europium zirconium sulfide (EuZrS3) [Pnma]; hybrid DFT (HSE06); theoretical Eg (direct): 0.95 eV; vs experiment: optical gap = 1.09 eV (at an unstated temperature, by ultraviolet-visible-near-infrared spectroscopy)